We ran r²SCAN on Zr2CdN in P63/mmc and found that its volume is 17.6 Å^3/atom.

We ran r2SCAN+rVV10 on rhombohedral As₂GeS₄ in R3̄m, rhombohedral and found that its volume is 20.1 Å^3/atom.

When monoclinic C₁₀H₁₂N₂ in P2₁/c, monoclinic is calculated with r2SCAN+D3(BJ), the volume is 8.4 Å^3/atom. As measured, it has a volume of 9.28 Å³/atom (298 K, diffraction).

We ran r2SCAN+U on monoclinic Mn₃O₆Sr in Cc, monoclinic and found that its volume is 12.2 Å^3/atom.

When rhombohedral Br₆Na₂PbSr in R3, rhombohedral is calculated with PBEsol, the volume is 32.9 Å^3/atom.

When rhombohedral MgO₆Sc₂Sn in R3, rhombohedral is calculated with r²SCAN, the volume is 11.5 Å^3/atom.

We ran r²SCAN on KZnBe3F9 in P-6c2 and found that its volume is 12.8 Å^3/atom. In the lab, KZnBe3F9 (P-6c2) shows a volume of 12.90 Å³/atom (diffraction).

When orthorhombic Co₂Ni₄U₃ in Cmcm, orthorhombic is calculated with r²SCAN, the volume is 14.2 Å^3/atom.

When K3AlF6 in Fm-3m (started as Fm-3m) is calculated with HSE06, the volume is 16.0 Å^3/atom.

We ran r²SCAN on Y4InS3 in Pm-3m and found that its volume is 23.5 Å^3/atom.

When trigonal Al₅CuIrMo in P3m1, trigonal is calculated with r²SCAN, the volume is 15.1 Å^3/atom.

When scheelite O₄SrW in I4₁/a, tetragonal is calculated with optB86b-vdW, the volume is 14.7 Å^3/atom.